At the PBEsol level, Li4CaBi2 (space group R-3m) (with the lattice vectors of Li4CaSb2) (remark: without LO-TO splitting) shows a highest optical phonon frequency at Γ of 411 cm⁻¹.
According to EAM (force field), WCo5 (space group P-62m) (remark: without LO-TO splitting) has a highest optical phonon frequency at Γ of 308 cm⁻¹.
According to r²SCAN+D3(BJ), AlSCl (space group P21/m) (remark: without LO-TO splitting) has a highest optical phonon frequency at Γ of 598 cm⁻¹.
According to rVV10, cinnabar (HgS) (space group P3221) (remark: without LO-TO splitting) has a highest optical phonon frequency at Γ of 309 cm⁻¹. As measured, it has a highest zone-centre phonon of 342 cm⁻¹ (Raman and infrared spectroscopy).
According to r²SCAN, Zn2Sn2As3Sb (space group C2) ((001) in-plane biaxial strain of -2.4%) (remark: without LO-TO splitting) has a highest optical phonon frequency at Γ of 239 cm⁻¹.
At the r²SCAN level, ScPtNi2 (space group P4/mmm) (pressure: 10 GPa) (remark: without LO-TO splitting) shows a highest optical phonon frequency at Γ of 300 cm⁻¹.
At the r²SCAN level, barium zirconium borate (space group R-3) (remark: without LO-TO splitting) shows a highest optical phonon frequency at Γ of 1254 cm⁻¹.
At the r²SCAN level, silver hexafluoroarsenate(V) (space group P-31c) (remark: without LO-TO splitting) shows a highest optical phonon frequency at Γ of 730 cm⁻¹.
According to r²SCAN+rVV10, WMo3Te2Se6 (space group P-6m2) (remark: without LO-TO splitting) has a highest optical phonon frequency at Γ of 349 cm⁻¹.
According to r²SCAN+U, VO2 (space group P4/ncc) (remark: without LO-TO splitting) has a highest optical phonon frequency at Γ of 931 cm⁻¹. Experimentally, VO2 (low-temperature phase, P21/c) has a highest zone-centre phonon of 710 cm⁻¹ (infrared-active, E perpendicular to a_m, infrared spectroscopy).
At the r²SCAN level, CdLa3O (space group Pm-3m) (-1% [110] uniaxial strain) (remark: without LO-TO splitting) shows a highest optical phonon frequency at Γ of 343 cm⁻¹.
At the r²SCAN+D3(BJ) level, HfSeTe (space group P3m1) (+2.4% [11-20] uniaxial strain) (remark: without LO-TO splitting) shows a highest optical phonon frequency at Γ of 209 cm⁻¹.
According to PBEsol, CaGaH5 (space group P21) (+3% biaxial strain parallel to (001), zero out-of-plane strain) (remark: without LO-TO splitting) has a highest optical phonon frequency at Γ of 1876 cm⁻¹.
At the r²SCAN level, platinum(II) sulfate (space group P42/m) (remark: without LO-TO splitting) shows a highest optical phonon frequency at Γ of 1153 cm⁻¹.
According to r²SCAN, BeCdSSe (space group Pmm2) (remark: without LO-TO splitting) has a highest optical phonon frequency at Γ of 509 cm⁻¹.
According to HSE06, K2InCl5 (space group C2) (with the lattice vectors of K2InBr5) (remark: without LO-TO splitting) has a highest optical phonon frequency at Γ of 288 cm⁻¹.
At the r²SCAN level, NaAgAl2S4 (space group I-4) (+2% biaxial strain in the (001) plane) (remark: without LO-TO splitting) shows a highest optical phonon frequency at Γ of 448 cm⁻¹.
At the optPBE-vdW level, Mo2GaC (space group R3m) (remark: without LO-TO splitting) shows a highest optical phonon frequency at Γ of 620 cm⁻¹.
At the PBEsol level, Nb2V3Fe (space group R-3m) (+3% biaxial strain in the (0001) plane) (remark: without LO-TO splitting) shows a highest optical phonon frequency at Γ of 392 cm⁻¹.
According to LDA, tetragonal scheelite bismuth orthovanadate (space group I41/a) (remark: without LO-TO splitting) has a highest optical phonon frequency at Γ of 825 cm⁻¹. In experiments on BiVO4 (monoclinic scheelite (clinobisvanite), C2/c), the highest zone-centre phonon is 826 cm⁻¹ (powder, Raman spectroscopy).
At the HSE06 level, CsLiCdF6 (space group P312) (remark: without LO-TO splitting) shows a highest optical phonon frequency at Γ of 449 cm⁻¹.
At the HSE06 level, HfCuSn (space group P-6m2) (remark: without LO-TO splitting) shows a highest optical phonon frequency at Γ of 217 cm⁻¹.
According to PBEsol, Pd2B (space group C2/m) (remark: without LO-TO splitting) has a highest optical phonon frequency at Γ of 563 cm⁻¹.
At the r²SCAN level, kagome Fe3Sn2 (remark: without LO-TO splitting) shows a highest optical phonon frequency at Γ of 262 cm⁻¹.